DFT results

When DyMg4CuAg4 (P4mm) (temperature: 800) is calculated with PET-OMat, the linear thermal expansivity α averaged over 300–800 K in MD with a foundation potential is 26.6 ×10⁻⁶ K⁻¹ and the thermal expansion anisotropy (max − min over the cell axes) from 300 K to 800 K in MD with a universal interatomic potential is 20.7 ×10⁻⁶ K⁻¹.

When monoclinic AlEuF6Li (P2_1/c) is calculated with r2SCAN (remark: the magnetic order is undecided), the highest magnetic moment on any atom is 6.76 μ_B, the μ_0M_s is 0.73 T and the energy advantage of parallel spin alignment over the best alternative arrangement is 0.0 meV per magnetic atom.

When tetragonal Cr2OS2 (P4/mmm) is calculated with PBE, the density is 2.80 g/cc and the energy of cohesion is 4.51 eV/atom.

As measured, AlH3 (Pnnm) at ambient pressure has a volume of 9.52 Å³/atom (293 K, diffraction). When alpha-aluminum hydride (P = 20 GPa) is calculated with PBE, the mean atomic volume is 6.2 A^3/atom.

When RbHSeO3 (P1) is calculated with at 0 K, r2SCAN, the largest clamped electro-optic coefficient is 7.13 pm/V, the n³r^S in the optimum orientation is 29.0 pm/V and the maximum clamped EO figure of merit n³r/εr (εr in the field direction) is 4.79 pm/V.

When monoclinic BeC2Li2O6 (C2) is calculated with PBE0, the calculated min. direct gap is 8.39 eV, the density is 2.28 g/cc and the formation energy ΔEcp relative to the most competing phases is 45 meV per atom.

We ran PBE force theorem, Monte Carlo on Rb2NiMnCl6 (P4/mmm) (transition: Néel) and found that its T_N (magnetic force theorem) is 510 K.

We ran r2SCAN+U on orthorhombic AlCo2LiO4 (Pmn2_1) and found that its density is 4.06 g/cc and its formation energy ΔEcp relative to the most competing phases is 19 meV per atom.

We ran r2SCAN+D3(BJ) on a nanosheet of monoclinic Hf2SSe5Zr (Cm) (N = 2 layers) and found that its cleaving energy is 0.35 J/m^2.

When tetragonal zirconia (+2% (001) biaxial strain) is calculated with PBEsol, the softest optical mode frequency at q = 0 (negative if unstable) is 59.73 cm-1.

We ran r2SCAN+D4 on triclinic Cl5H5N2Si3 (P1) and found that its density is 1.65 g/cc.

When Cu (Fm-3m) is measured, the shear modulus is 45 GPa (291 K), the Young's modulus is 130 GPa (soft), the C11 is 168.4 GPa (single crystal, 300 K, adiabatic) and the C12 is 121 GPa (fcc, single crystal, 298 K). When fcc copper is calculated with PBE, the N(E) within ~0.2 eV of EF is 0.306 states/eV per atom, the average Fermi velocity is 10.88 10⁵ m/s, the Hill-averaged shear modulus GH is 49.86 GPa, the E_VRH is 133.6 GPa, the C11 is 173.5 GPa and the C12 is 121.8 GPa.

When a nanosheet of In2STe is calculated with PBEsol, the electron affinity χ is 3.66 eV.

We ran r2SCAN+rVV10 on monoclinic Cs4SeTe3Zr (P2_1/m) and found that its density is 4.48 g/cc, its formation energy ΔEcp relative to the most competing phases is -16 meV per atom and its energy of cohesion is 3.52 eV/atom.

When gamma-palladium(II) chloride is calculated with r2SCAN+rVV10, the magnetization M is 0.00 μB per atom.

When hexagonal KS2Ta (P6_3/mmc) is calculated with HSE06, the calculated min. direct gap is 1.61 eV.